{"compound": "MgZnO2", "space_group": "I41/amd", "system": "at 2.5 GPa", "method": "HSE06", "computed direct gap E_g,dir [eV]": 4.973, "experimental value": "MgZnO2 (alloy, P63mc): band gap = 4.5 eV (film)"}